DFT results

With DFT-PBEsol, we obtain for the (310) TiV₅ surface in C2/m a surface energy of 2.50 J/m2. Calculations on ilmenite-type ZnSiO3 in R-3 with DFT (LDA) yield a volume of 8.8 Å³/atom. Measurements on ZnSiO3 (C2/c) find a volume of 11.05 Å³/atom (diffraction). Calculations on Y₄CNS₂ in P2/m (-0.8% biaxial strain in the (001) plane) with DFT-HSE06 yield a theoretical band gap of 0.00 eV. With DFT-r2SCAN, we obtain for Ga₃Sn(BO₃)₄ in R32 a mean Bader basin volume (Ga) of 6.9 Å³, a mean Bader basin volume (Sn) of 14.4 Å³, a mean Bader basin volume (B) of 1.4 Å³ and a mean Bader basin volume (O) of 12.6 Å³. Calculations on Al₅P₃S₃ in Pmm2 (at 600 K) with DFT-r2SCAN yield a cubic forces at classical thermal displacements percent of harmonic of 23, a four phonon percent of heat carrying phonons scattering of 19 and a tunnelling percent of conductivity of 2. Calculations on NaIn3Cr2Cl9 in C2/m with r2SCAN+U+rVV10 yield an electron effective mass of 0.91 m_e. Calculations on NaYCu2Sb2 in P-3m1 with DFT-r2SCAN yield a wavelength (dip in reflectance) of 460 nm and a reflectance (dip in reflectance) of 37 %. With r2SCAN+rVV10, we obtain for K₃Np₃HfS₈ in R3̄m a magnetisation of 0.34 T. Calculations on Cu₂CdGeTe₄ in I4̄2m with HSEsol yield a theoretical least direct gap of 0.77 eV, a density of 6.14 g/cm³ and an energy above competing phases of -6 meV/atom. In experiments on it, the density is 6.05 g/cm³ (tetragonal). Calculations on C on O's site in cristobalite-type BAsO4 in I-4 (in the growth that favours it most) with r2SCAN with HSE06 band edges (remark: further charges may be stable) yield a formation energy with Fermi level in mid gap of 6.29 eV. With r2SCAN+rVV10 with HSE06 band edges, we obtain for Pmn21 AgCd2GaS4(110) on Pnma Zr3N4(100) a valence offset (film less substrate) of -0.31 eV and a conduction offset (film less substrate) of -0.04 eV. Calculations on the (10-11) surface of Sc4Ir2Pt in R-3m (11.5 Å film) with r2SCAN-L (remark: doubtful: it includes the strain energy of another functional's geometry) yield a surface energy of 1.66 J/m2. With GFN1-xTB (tight binding), we obtain for In₄NAs₃ in P3m1 a volume of 24.8 Å³/atom. With DFT-r2SCAN, we obtain for K₂Be₂Si₆O₁₅ in Cmc2₁ a mean Bader basin volume (K) of 19.9 Å³, a mean Bader basin volume (Be) of 1.3 Å³, a mean Bader basin volume (Si) of 2.8 Å³ and a mean Bader basin volume (O) of 17.5 Å³. With DFT-r2SCAN, we obtain for MnPd₆Sn in P4/mmm a states at Fermi level with spin-orbit coupling of 0.61 per eV per atom. With DFT-r2SCAN, we obtain for Ca₃Ni₄Zn₄ in I4̄3m a formation energy of -0.26 eV/atom.